Computed values

Li4Sr3Si2N6 (space group C2/m); r2SCAN shifted to the HSE06 gap; direct absorption onset at α = 1 μm⁻¹: 3.26 eV; computed onset–gap separation (E_onset − E_gap): 0.04 eV; direct absorption onset at α = 10 μm⁻¹: 4.54 eV; α_dir(589 nm): 0.00 per μm; ideal solar conversion efficiency of a 0.5 micron thick PV cell without phonon-assisted absorption: 2.4 %
bertrandite Be4Si2O9H2; PBE+D3; K_0: 70 GPa; vs observed: bulk modulus 70 GPa (bertrandite, single crystal, isothermal, static compression)
PtN2 (space group Pa-3), +1.5% uniaxial strain along [001]; DFT-PBEsol (remark: without LO-TO splitting); highest Γ-point phonon frequency: 904 cm⁻¹; vs observed: unstrained PtN2 (Pa-3): highest zone-centre phonon 892 cm⁻¹ (Raman)
ZnCu2SiTe2Se2 (space group Fmm2); DFT-r2SCAN; phonon free energy at 50 K: 28 meV atom⁻¹; phonon free energy at 100 K: 23 meV atom⁻¹; phonon free energy at 200 K: 1 meV atom⁻¹; phonon free energy at 298 K: -33 meV atom⁻¹; phonon free energy at 600 K: -178 meV atom⁻¹; phonon free energy at 1000 K: -429 meV atom⁻¹
LaIn2Sb2 (space group Cmcm); r2SCAN+rVV10; avg. Bader charge (La): 1.49 e; avg. Bader charge (In): 0.10 e; avg. Bader charge (Sb): -0.85 e
YClBr2 (space group C2/m); DFT (LDA); Hill-averaged shear modulus G_H: 5.42 GPa; Young's modulus E in the Hill approximation: 14.04 GPa; Poisson's ratio ν_H in the Hill approximation: 0.294
C2H20GaNO14S2 (space group P21); r2SCAN+rVV10; E_f: -1.03 eV per atom
AlAg2BO4 (space group I-4); strained cells' levels (r2SCAN, without spin-orbit coupling); conduction-band deformation potential: 4.2 eV
SnZnMgO4 (space group P4122), gap: G0W0; the Bethe-Salpeter equation (on r2SCAN's bands); lowest singlet exciton binding energy from the Bethe–Salpeter equation: 0.284 eV; energy of the first bright exciton relative to the lowest singlet exciton: 0.000 meV; energy spacing from the lowest singlet exciton (S_1) to the first nondark one: 0.000 meV; total oscillator strength of the lowest bright exciton: 0.51 per nm³; oscillator strength f of the lowest-energy bright exciton, maximized over light polarization: 1.5 per nm³; singlet–triplet exchange splitting of the lowest exciton: 34.8 meV
ZnTe (space group F-43m), +2.25% shear strain between [001] and [110]; DFT-PBEsol; wavenumber of the lowest-lying optical phonon at the Brillouin zone centre (negative if imaginary): 179.2 cm⁻¹
Mg3YCa2 (space group P4/mmm); DFT-r2SCAN; total magnetic moment per atom: 0.06 μ_B/atom
Sr3Ru2Sn7 (space group Cmmm); DFT-r2SCAN; unscreened intraband plasma energy: 3.18 eV; lowest bare plasma energy over all polarisations: 2.18 eV; lowest-energy plasmon: 12.83 eV; quasi-static Q_LSPR (−ε_1/ε_2) at 633 nm: 0.17; solar-weighted absorptance of an optically thick sample: 44 %; luminous transmittance of a 10 nm thick film: 35 %
Sc6As2PSb3 (space group C2/m); DFT-PBEsol (remark: without LO-TO splitting); highest Γ-point phonon frequency: 294 cm⁻¹
pilsenite (Bi4Te3) (space group R-3m), holes; r2SCAN + SOC (remark: The undoped crystal's own electrons and holes change the coefficient by 10 μV/K or more up to 10¹⁹ per cm³ at 300 K, up to 10²⁰ at 600 K and up to 10²⁰ at 900 K, and the second set's often at heavier doping and lower temperature too. Those values, of which some even have their sign reversed, hang on the overlap, and on giving electrons and holes the same relaxation time. r2SCAN can close a real gap); 900 K Seebeck coefficient when doped to 1e+18 carriers per cubic centimeter: -54 uV/K; 900 K Seebeck coefficient when doped to 1e+19 carriers per cubic centimeter: -48 uV/K; 900 K Seebeck coefficient when doped to 1e+21 carriers per cubic centimeter: 69 uV/K
ErMgInS4 (space group Imma); DFT-r2SCAN; electron density-of-states effective mass: 0.22 mₑ; effective conduction band density of states (300 K): 2.5e+18 cm⁻³; splitting between the lowest and second-lowest conduction bands: 1.01 eV; hole effective mass: 1.1 mₑ; hole DOS effective mass: 2.0 mₑ; hole effective density of states (Nv) at 300 K: 7e+19 cm⁻³
GeSiSeS glass (atomic ratio Ge:Si:Se:S = 40:20:31.2:8.8); a learned potential; volumetric mass density: 3.918 g/cm^3; number density of atoms: 37.976 atoms/nm³; mean number of nearest neighbours per atom: 3.192
Zr28.5Lu5.8O65.7 glass; DFT-r2SCAN (remark: a learned potential made the glass); ε(0): 22.355
Pt2Mn3 (space group P4/mmm), -2% uniaxial strain parallel to [100]; AM05 (remark: not the ground state; doubtful); total magnetic moment per atom: 1.73 μ_B/atom
RuPtO4 (space group I41md); DFT-r2SCAN; B/G ratio: 2.78; longitudinal acoustic velocity: 6.49 km s⁻¹; shear wave velocity: 3.20 km s⁻¹; v_m: 3.59 km s⁻¹; Debye characteristic temperature: 485 K; minimum phonon thermal conductivity: 1.5 W/m·K
Li2OHAt (space group Pnma); DFT-r2SCAN; computed energy gap: 3.95 eV
AlZn2Nb(1 1 1) surface (space group P4/mmm); DFT-r2SCAN; E_surf: 1.94 J m-2
Cd3SSeTe(1 0 0) surface (space group Imm2), d_slab = 8.7 Å; HSE06@PBE; surface EA: 4.02 eV
Ba2MnB2O6 (space group C2/m); DFT-HSE06; computed minimum direct band gap: 5.23 eV
SnFe2Sc6 (space group Immm); DFT-r2SCAN; electronic density of states N(E_F) with SO coupling: 0.73 per eV per atom
GaTi3C2 MAX phase, V_{Ga} (q = 0), gallium-rich environment; DFT-r2SCAN; E_f (unrelaxed): 2.79 eV; ΔM_net: 0.0 μ_B
Hg2GeSe4 (space group P-42m); r2SCAN+rVV10; computed minimum direct band gap: 0.68 eV; vs observed: Hg2GeSe4 (I-4): band gap 1.17 eV (powder, UV-vis diffuse reflectance)
C14H15NO5 (space group P-1); r2SCAN+rVV10; hull distance: 202 meV atom⁻¹; cohesion energy: 4.95 eV per atom; ρ_calc: 1.49 g/cm^3
ZrBa2Se2S2 (space group I4/mmm); r2SCAN + SOC (remark: The undoped crystal's own electrons and holes change the coefficient by 10 μV/K or more up to 10¹⁸ per cm³ at 600 K and up to 10¹⁹ at 900 K, and the second set's often at heavier doping and lower temperature too. Those values, of which some even have their sign reversed, hang on the gap, and on giving electrons and holes the same relaxation time. r2SCAN usually makes a gap too narrow. HSE06 gives these bands a gap of 1.03 eV); undoped a-axis Seebeck coefficient at 300 K: -955 uV/K; undoped a-axis Seebeck coefficient at 600 K: -502 uV/K; undoped a-axis Seebeck coefficient at 900 K: -354 uV/K; Seebeck coefficient S_c of the undoped material at 300 K: 1285 uV/K; Seebeck coefficient S_c of the undoped material at 600 K: 823 uV/K; Seebeck coefficient S_c of the undoped material at 900 K: 644 uV/K
Al5Ni4Ti (space group P4/mmm); rSCAN; density of states N(E) averaged over approximately E_F ± 0.2 eV: 0.467 states/eV per atom
K2LiGaAs2 (space group Cmce); HSE06 with spin-orbit coupling; ΔE_g (smallest vertical gap minus band gap, HSE06 with SOC): 0.03 eV; E_g(HSE06) − E_g(HSE06+SOC): 0.06 eV
NiAs-type IrSn (space group P63/mmc), +1% biaxial strain in the (11-20) plane; optB88-vdW; wavenumber of the lowest-lying optical phonon at the Brillouin zone centre (negative if imaginary): 91.31 cm⁻¹
CuCa2Si3 (space group Fmmm); DFT-r2SCAN; real part ε_1 of the complex permittivity for 633 nm light: 14; imaginary permittivity ε″ at 633 nm: 14